YAlC in Cmcm by PET-MAD-S 1.6 (machine-learned potential) => Hill shear modulus 82.48 GPa, VRH-averaged elastic modulus E 192.2 GPa, polycrystalline Poisson's ratio ν (Hill average) 0.165, polycrystalline P-wave velocity 6.897 km/s, polycrystalline transverse sound velocity 4.368 km/s, Debye temperature (elastic) 563.3 K
Ga6O in R-3m by DFT (PBEsol) => Hill shear modulus 35.09 GPa, VRH-averaged elastic modulus E 87.72 GPa, elastic stiffness constant C11 117.9 GPa, elastic stiffness constant C12 42.11 GPa, elastic stiffness constant C13 25.09 GPa, elastic stiffness constant C33 108.1 GPa
Au1 C2 Ge1 Mo4 in P6̄m2, No. 187 by SevenNet-0 (machine-learned potential) => Hill shear modulus 59.16 GPa, VRH-averaged elastic modulus E 157.9 GPa, elastic stiffness constant C11 238.7 GPa, elastic stiffness constant C12 114.2 GPa, elastic stiffness constant C13 118.3 GPa, elastic stiffness constant C33 256.8 GPa
intermetallic Hf₈Fe₃Ni in P422, No. 89 by PET-OMat-S (machine-learned potential) => Hill shear modulus 25.45 GPa, VRH-averaged elastic modulus E 71.55 GPa, elastic stiffness constant C11 188.1 GPa, elastic stiffness constant C12 143.8 GPa, elastic stiffness constant C13 78.64 GPa, elastic stiffness constant C33 174.1 GPa
ordered BaGa₀.₅Al₀.₅ in R3m, No. 160 by HSE06 hybrid DFT => Hill shear modulus 10.45 GPa, VRH-averaged elastic modulus E 26.51 GPa, elastic stiffness constant C11 61.23 GPa, elastic stiffness constant C12 8.66 GPa, elastic stiffness constant C13 2.50 GPa, elastic stiffness constant C33 32.02 GPa
SrCaZn2Si2 in P-3m1 by MACE-MPA-0 (machine-learned potential) => Hill shear modulus 31.94 GPa, VRH-averaged elastic modulus E 77.43 GPa, elastic stiffness constant C11 121.4 GPa, elastic stiffness constant C12 25.38 GPa, elastic stiffness constant C13 30.03 GPa, elastic stiffness constant C33 41.44 GPa
MgSO4 in Pmn21 by r2SCAN meta-GGA => Hill shear modulus 52.05 GPa, VRH-averaged elastic modulus E 129.8 GPa, relative energy vs. the Cmcm polymorph 28.81 meV per atom, polycrystalline Poisson's ratio ν (Hill average) 0.247, polycrystalline P-wave velocity 7.018 km/s
B3 N1 P2 in Cmcm, No. 63 by DFT-LDA => Hill shear modulus 60.29 GPa, VRH-averaged elastic modulus E 148.5 GPa, highest zone-center phonon frequency of the computed cell 1244 cm^-1, polycrystalline Poisson's ratio ν (Hill average) 0.232
Cu3 O8 P2 in P1̄, No. 2 by r2SCAN meta-GGA (remark: not the ground state) => Hill shear modulus 48.50 GPa, VRH-averaged elastic modulus E 120.8 GPa, maximum local spin moment 0.738 μ_B, polycrystalline Poisson's ratio ν (Hill average) 0.245, polycrystalline P-wave velocity 5.685 km/s, polycrystalline transverse sound velocity 3.302 km/s; vs experiment: ordered moment = 0.68 μB (for Cu)
intermetallic Nb₄W₅Co in P4/mmm, No. 123 by PET-OMat-S (machine-learned potential) => Hill shear modulus 63.08 GPa, VRH-averaged elastic modulus E 173.5 GPa, elastic stiffness constant C11 332.3 GPa, elastic stiffness constant C12 198.8 GPa, elastic stiffness constant C13 172.4 GPa, elastic stiffness constant C33 338.2 GPa
intermetallic CaMgSn in Pnma, No. 62 by PET-OMAD-S (machine-learned potential) => Hill shear modulus 27.19 GPa, VRH-averaged elastic modulus E 66.65 GPa, polycrystalline Poisson's ratio ν (Hill average) 0.226, polycrystalline P-wave velocity 4.456 km/s, polycrystalline transverse sound velocity 2.652 km/s, Debye temperature (elastic) 294.3 K
cesium gold chloride Cs₂AuCl in Fm3̄m, No. 225 by DFT (PBEsol) => Hill shear modulus 9.51 GPa, VRH-averaged elastic modulus E 23.80 GPa, elastic stiffness constant C11 30.71 GPa, elastic stiffness constant C12 8.50 GPa, elastic stiffness constant C44 8.58 GPa
lithium scandium telluride LiScTe₂ in P3̄m1, No. 164 by DFT-LDA => Hill shear modulus 29.42 GPa, VRH-averaged elastic modulus E 71.62 GPa, elastic stiffness constant C11 85.84 GPa, elastic stiffness constant C12 28.58 GPa, elastic stiffness constant C13 21.47 GPa
Ga4B3N7 in R3m by PET-OMat-S (machine-learned potential) => Hill shear modulus 91.47 GPa, VRH-averaged elastic modulus E 240.4 GPa, elastic stiffness constant C11 297.8 GPa, elastic stiffness constant C12 201.8 GPa, elastic stiffness constant C13 96.86 GPa, elastic stiffness constant C33 578.0 GPa
Co2RhAl4 in R-3m by PET-OMat-S (machine-learned potential) => Hill shear modulus 78.83 GPa, VRH-averaged elastic modulus E 199.8 GPa, elastic stiffness constant C11 261.7 GPa, elastic stiffness constant C12 94.68 GPa, elastic stiffness constant C13 83.27 GPa, elastic stiffness constant C33 242.2 GPa
ordered InP₀.₈Sb₀.₂ in I4̄m2, No. 119 by PET-OMat-S (machine-learned potential) => Hill shear modulus 26.46 GPa, VRH-averaged elastic modulus E 67.89 GPa, elastic stiffness constant C11 93.28 GPa, elastic stiffness constant C12 23.14 GPa, elastic stiffness constant C13 40.30 GPa, elastic stiffness constant C33 74.70 GPa